| Formula | Space group | Case | Theory | Volume [Å^3/atom] | observed |
|---|---|---|---|---|---|
| VO(OH)2 | Imm2 | - | r²SCAN+U+rVV10 | 8.3 | - |
| ordered Hf0.5Zr0.5C | P4/mmm | 1 + 1 superlattice | DFT (r2SCAN) | 12.8 | - |
| SiO2 | I-4 | - | DFT-PBE | 22.9 | SiO2 (P3121): volume = 12.56 Å³/atom (diffraction) |
| Rb2Hg3Sn2F12 | C2/m | - | r²SCAN+rVV10 | 17.1 | - |
| ZrNbC2 | P4/mmm | 1 + 1 superlattice | DFT (r2SCAN) | 12.1 | - |
| fcc Ru | - | at 4 GPa | DFT-PBEsol | 13.2 | Ru (P63/mmc) at ambient pressure: volume = 13.57 Å³/atom (diffraction) |
| rock-salt LaP | - | - | DFT (r2SCAN) | 28.0 | volume = 27.18 Å³/atom (diffraction) |
| LiMgN | F-43m | - | PET-OMat-S (machine-learned potential) | 10.5 | - |
| Ca2SnTe2I2 | R-3m | - | DFT-PBE | 39.1 | - |
| tetragonal BaO2 | - | - | PBE+D3 | 17.3 | volume = 16.52 Å³/atom (diffraction) |
| CdSe | Cmc2_1 | - | PET-OMAD-S (machine-learned potential) | 28.2 | CdSe (P63mc): volume = 28.05 Å³/atom (diffraction) |
| PbZr(BO3)2 | R-3 | - | DFT (r2SCAN) | 12.4 | - |
| B1 CaS | - | +0.8% biaxial strain in the (111) plane | PET-OMat-S (machine-learned potential) | 23.6 | unstrained CaS (Fm-3m): volume = 23.03 Å³/atom (diffraction) |
| TaNb2Os4Ir | Cmmm | - | DFT (r2SCAN) | 15.5 | - |
| Sc2CuBe | Fm-3m | - | DFT (r2SCAN) | 16.6 | - |
| Li2IrH | Immm | - | DFT (r2SCAN) | 10.2 | - |